compound; space group; case; method; remark; result; lab value
ZnIn2Te4; I-4, no. 82; -; r2SCAN+rVV10 shifted to the HSE06 gap; -; "computed absorption threshold measured from the band-gap energy 0.06 eV; photon energy hν at the 10 per micron onset of direct absorption 2.51 eV; direct absorption coefficient at 589 nm 3.5 per μm; ideal PCE at 0.5 μm absorber thickness (direct transitions only) 26.0 %"; -
Sr6AlGaO2; Fm-3m, no. 225; -; OFR2; -; computed energy band gap 0.00 eV; -
Ta2NbC3; Immm; (103) surface, ending in Ta2NbC3 over Ta2NbC3; DFT (r2SCAN); -; "out-of-plane displacement of outer carbon atoms (positive away from the slab centre) 0.06 angstrom; out-of-plane displacement of outer tantalum atoms (positive away from the slab centre) -0.13 angstrom; out-of-plane displacement of outer niobium atoms (positive away from the slab centre) -0.13 angstrom"; -
Y(CN2)F; P21/m, no. 11; hole-type charge carriers; r2SCAN with spin–orbit coupling; -; "Seebeck coefficient at 300 K and a carrier concentration of 1e+18 cm⁻³ 572 uV/K; Seebeck coefficient at 300 K and a carrier concentration of 1e+19 cm⁻³ 374 uV/K; Seebeck coefficient at 300 K and a carrier concentration of 1e+20 cm⁻³ 181 uV/K; Seebeck coefficient at 300 K and a carrier concentration of 1e+21 cm⁻³ 80 uV/K"; -
Mg2ZnBN3; P63/mmc; -1.5% biaxial strain in the (0001) plane; DFT (r2SCAN); -; computed lowest direct band-gap energy E_dir 1.312 eV; -
CsAlSbH; R3m, no. 160; -; r2SCAN+rVV10 shifted to the HSE06 gap; -; "computed absorption threshold measured from the band-gap energy 0.09 eV; photon energy hν at the 10 per micron onset of direct absorption 2.99 eV; direct absorption coefficient at 589 nm 0.00 per μm; ideal PCE at 0.5 μm absorber thickness (direct transitions only) 12.1 %"; -
Sc6IrPd5; Cmmm; -; DFT (r2SCAN); -; "imaginary part of the dielectric constant due to interband transitions at 0.5 eV 48; imaginary part of the dielectric constant due to interband transitions at 0.75 eV 24; imaginary part of the dielectric constant due to interband transitions at 1 eV 20; imaginary part of the dielectric constant due to interband transitions at 1.25 eV 11; imaginary part of the dielectric constant due to interband transitions at 1.5 eV 7.9; imaginary part of the dielectric constant due to interband transitions at 2 eV 6.2"; -
La2Pt4InSi3; C222; Ge substituting for Si (4-fold site), 1 in 9; DFT (r2SCAN); -; substitution energy -0.04 eV; -
RuGa3; P42/mnm, no. 136; -; DFT (r2SCAN); -; "mean Bader basin volume V_Bader of Ru 19.1 Å³; mean Bader basin volume V_Bader of Ga 17.0 Å³"; -
δ-MoN; P63mc, no. 186; -; DFT (r2SCAN); -; computed energy band gap 0.00 eV; band gap = 0 eV (a metal, no gap)
CaAg2; Imma, no. 74; -1.5% biaxial strain parallel to (010); MACE-MPA-0 (machine-learned potential); without LO-TO splitting; ω_max(Γ) 165 cm^-1; -
MnSn4Te5; I4, no. 79; -; PBEsol+DMFT; -; "largest lasting magnetic moment of any d shell in the paramagnetic regime 4.821 Bohr magnetons; highest instantaneous on-site magnetic moment of the d electrons 4.841 Bohr magnetons"; -
ZnAl2Se4; I-4; interstitial H; DD-RSH-CAM; -; "(1+/1−) level relative to the valence band maximum 2.35 eV; (1+/1−) level's depth below the conduction band minimum 1.55 eV"; -
tetragonal BiOBr(001)/orthorhombic Sr2Ta2O7(010); -; -; r2SCAN+rVV10 with HSE06 band edges; -; "valence band offset of BiOBr with respect to Sr2Ta2O7 -0.327 eV; conduction band offset of BiOBr with respect to Sr2Ta2O7 -1.89 eV"; -
Tl2CdGeS4; I-42m; (001) surface, 13.0 Å film; hybrid DFT (HSE06); -; computed energy band gap 0.35 eV; -
Sr3Cu2Zn2As4; P-3m1, no. 164; -; DFT (r2SCAN); -; "Sr root mean square displacement (1D RMSD) at 298 K 0.091 angstrom; Cu root mean square displacement (1D RMSD) at 298 K 0.096 angstrom; Zn root mean square displacement (1D RMSD) at 298 K 0.105 angstrom; As root mean square displacement (1D RMSD) at 298 K 0.087 angstrom"; -
La2AuN; Pnma, no. 62; -; r2SCAN+rVV10; -; "per-atom electron population of the occupied La(5d) states 1.8; occupied La 5d band centre relative to EF -2.58 eV; per-atom electron population of the occupied La(4f) states 0.2; occupied La 4f band centre relative to EF -2.53 eV; per-atom electron population of the occupied Au(5d) states 9.6; occupied Au 5d band centre relative to EF -4.94 eV"; -
ZrPtP; P-6m2, no. 187; -; DFT (r2SCAN); -; electronic density of states at the Fermi level N(EF) 0.57 per eV per atom; -
hexagonal WC(11-20) with a β-W(110) overlayer; -; -; r2SCAN+rVV10; -; "ideal work of separation (W_sep) 5.70 J/m^2; shortest nearest-neighbour distance across the interface 2.00 angstrom; contact potential difference -0.702 eV"; -
C9H8O; P21/c, no. 14; -; r2SCAN+rVV10; -; ΔHf -0.08 eV per atom; -
Y2Se2S; Immm, no. 71; -; hybrid DFT (HSE06); -; computed energy band gap 1.91 eV; -
Sr2PdGe2; C2/m; -; DFT (r2SCAN); -; "imaginary part of the dielectric constant due to interband transitions at 3 eV 8.5; imaginary part of the dielectric constant due to interband transitions at 5 eV 5.8"; -
La3ZnGe; P-1, no. 2; -; DFT (r2SCAN); -; "Drude plasma energy ħΩ_p 1.83 eV; rms electron group velocity at EF 2.25 ×10⁵ m/s; ρλ 36.1 ×10⁻¹⁶ Ω m²; lowest Drude plasma frequency 1.27 eV; max. plasma freq. 2.12 eV; resistivity–mean free path product along the best axis 28.8 ×10⁻¹⁶ Ω m²"; -
Sc2GeTe4; C2/m, no. 12; antisite Ge on the Te sublattice (GeTe), crystallographic site 4i, (x, y, z) = (0.37, 0, 0.02); r2SCAN+rVV10 with HSE06 band edges; further charges may be stable; "number of unpaired spins in charge state +2 0.00; number of unpaired spins in charge state -1 1; number of unpaired spins in charge state -2 0.00"; -